Computed values

r2SCAN run on K3AgS4C4N4 (P2_1/c, #14) finished: shear modulus = 7 GPa, Young's modulus = 17 GPa
r2SCAN run on NaSi6 (Cmcm, #63) finished: shear modulus = 39.4 GPa, Young's modulus = 102 GPa, Poisson ratio = 0.29, density = 2.39 g/cm³, hydrostatic bulk modulus = 81.6 GPa, universal anisotropy index = 1.8; vs measured: density = 2.395 g/cm³, bulk modulus = 87 GPa (powder, synchrotron X-ray diffraction in a diamond anvil cell)
r2SCAN run on Au2Al3Ge (Pn-3m) finished: shear modulus = 37 GPa, Young's modulus = 99 GPa
r2SCAN run on Sn8RhGe15O48 (P1, #1) finished: shear modulus = 48 GPa, Young's modulus = 118 GPa